DFT results

| Compound | Space group | Case | Functional | Remark | Result | expt. |
|---|---|---|---|---|---|---|
| In | I4/mmm | - | PBEsol | - | ρλ perpendicular to the c-axis 6.670 10⁻¹⁶ Ω m²; ρλ product along [001] 7.492 10⁻¹⁶ Ω m² | - |
| monoclinic manganese carbonate (MnCO3) | P2/c | - | r2SCAN+U+rVV10 | - | largest atomic magnetic moment 4.26 μB; saturation magnetization 0.00 T; energetic preference for ferromagnetism over the lowest-lying alternative ordering -9 meV per magnetic atom | MnCO3 (calcite, R-3c): ordered moment 5 μB (for Mn) |
| cubic Y6Cu16Al7 | Fm-3m | - | r2SCAN | - | average volume per atom 15.9 A^3/atom | - |
| cubic Cs2AgYCl6 | Fm-3m | - | vdW-DF-cx | - | ΔE_f -2.03 eV/atom | - |
| crystal of SnSe grown at anion share 1 and a temperature of 700 °C, with sodium doping of 10^19.95 per cm³ | - | - | VASP (PBEsol with hybrid band edges) | in holes, at the solubility limit | log10 of the maximum achievable doping in cm⁻³ 20.44 | - |
| tetragonal RbOsP | P4/nmm | - | r2SCAN+rVV10 | - | ΔE_f -0.40 eV/atom | - |
| rhombohedral K4Po2Te | R-3m | - | HSE06 | - | theoretical band gap 1.49 eV | - |
| tetragonal TaNbN2 | P4/mmm | - | MACE-MPA-0 (machine-learned potential) | - | frequency of the lowest Γ-point optical mode (negative values denote imaginary frequencies) -208.9 cm^-1 | - |
| YGaF6 | R-3 | - | PBE | - | average volume per atom 16.9 A^3/atom | - |
| tetragonal BaAgCuGeSe4 | I-4 | - | r2SCAN | - | density ρ 5.63 g/cm^3; signed distance to the hull of all other phases (positive above) 24 meV atom⁻¹; crystal binding energy relative to isolated atoms 3.68 eV/atom | - |
| Li3ScCl6 | C2/m | - | r2SCAN | - | average volume per atom 20.7 A^3/atom | - |
| Nb5Se2S2 | C2/m | - | r2SCAN | - | spin polarization of the current (negative for minority spin) 0.0 %; lowest plasma frequency ω_p along any direction 2.72 eV; maximum plasma frequency over all directions 3.82 eV; ρλ product 20.6 10⁻¹⁶ Ω m²; lowest principal value of the ρλ tensor 14.7 10⁻¹⁶ Ω m²; resistivity–mean free path product along the least favorable axis 27.1 10⁻¹⁶ Ω m² | - |
| cubic Cs2AgYBr6 | Fm-3m | - | PBE | - | average volume per atom 37.0 A^3/atom | - |
| Cs2BeGeSe4 | Fddd | - | r2SCAN+rVV10 | - | ΔE_f -1.03 eV/atom | - |
| BaF2 | Fm-3m | on the lattice of PbF2 | GLLB-SC | - | CBM effective mass 1.25 mₑ | - |
| tetragonal NdPt2Ge2 | I4/mmm | - | r2SCAN+rVV10 | - | density ρ 11.97 g/cm^3; signed distance to the hull of all other phases (positive above) 100 meV atom⁻¹; N(E_F) 0.52 per eV per atom | - |
| TlAcTe2 | R-3m | gap: HSE06, wavelength: 589, thickness: 500 | an independent-particle absorption spectrum with spin-orbit coupling (PBE, with HSE06's shift) | - | theoretical energy of the absorption threshold above the fundamental gap, including spin–orbit interaction 0.69 eV; polarization anisotropy of the absorption onset with spin-orbit coupling 0.13 eV; absorption coefficient α at λ = 589 nm (SOC included) 0.52 per μm; solar cell efficiency limit η_max at 500 nm absorber thickness including spin-orbit interaction 13.2 %; index of refraction at λ = 589 nm with spin–orbit interaction 3.51; birefringence Δn at 589 nm including spin-orbit coupling 0.153 | - |
| tetragonal lanthanum oxytelluride (La2O2Te) | I4/mmm | (001)-plane biaxial strain: +1.5% | PBEsol | - | average volume per atom 22.0 A^3/atom | unstrained La2O2Te (I4/mmm): volume 22.26 Å³/atom (diffraction) |
| Li2TaNbO6 | R3 | - | r2SCAN | - | average volume per atom 10.5 A^3/atom | - |
| tetragonal Sr(PF6)Cl | P4/nmm | - | HSE06 | - | theoretical band gap 7.47 eV | - |
| rhombohedral La2PI | R-3m | - | r2SCAN | - | lowest principal value of ρ_e-ph at 300 K from the r2SCAN functional 30.27 uOhm cm; resistivity anisotropy ρ_max/ρ_min (r2SCAN) 9.68; electrical resistivity due to phonon scattering at 77 K, calculated with Ziman's formula and the r2SCAN functional 8.51 uOhm cm; temperature coefficient of the phonon-limited resistivity at 300 K in r2SCAN 0.35 % per K; Drude momentum relaxation time at T = 300 K calculated with r²SCAN 18.8 fs; Drude plasma frequency calculated with r2SCAN 2.46 eV | - |
| SrLa2ON2 | Immm | - | HSE06 | - | theoretical band gap 1.61 eV | - |
| cubic gold(I) sulfide (Au2S) | Pn-3m | - | r2SCAN | - | theoretical E_g (direct) 2.436 eV | - |
| Mo2Se3S | P-6m2 | - | r2SCAN+rVV10 | without LO-TO splitting | highest Γ-point phonon frequency 399 cm^-1 | - |
| Li4YNiSi3 | P4/nmm | - | PBE | - | density ρ 3.07 g/cm^3; signed distance to the hull of all other phases (positive above) 44 meV atom⁻¹; crystal binding energy relative to isolated atoms 3.69 eV/atom; N(E_F) 0.39 per eV per atom | - |
| orthorhombic MnV4O5 | Immm | - | r2SCAN+U | - | largest atomic magnetic moment 4.19 μB; saturation magnetization 0.00 T; energetic preference for ferromagnetism over the lowest-lying alternative ordering -252 meV per magnetic atom | - |
| tetragonal Hf3CuAu2In3 | I-4m2 | - | r2SCAN | - | density ρ 11.57 g/cm^3; signed distance to the hull of all other phases (positive above) 22 meV atom⁻¹; crystal binding energy relative to isolated atoms 4.52 eV/atom | - |
| Sb2AlP3 | I-4m2 | - | LDA | - | frequency of the lowest Γ-point optical mode (negative values denote imaginary frequencies) -36.76 cm^-1 | - |
| zinc oxide (ZnO) | - | (0001)-plane biaxial strain: +2% | MACE-MPA-0 (machine-learned potential) | - | average volume per atom 12.7 A^3/atom | unstrained ZnO (P63mc): volume 11.90 Å³/atom (293 K, diffraction) |
| tetragonal BaMnAsF | P4/nmm | - | r2SCAN, averaged at 300 K | - | direction-averaged hole mass 0.72 mₑ | - |
| C15 TaV2 | Fd-3m | - | PBEsol | - | intrinsic resistivity at 300 K 86.8 uOhm cm | - |
| cubic Cs3KBr4 | Pm-3m | - | PBEsol | - | ⟨ε_∞⟩ 2.635; n_∞ (orientational average) 1.623; Δn (n_e − n_o) 0.000 | - |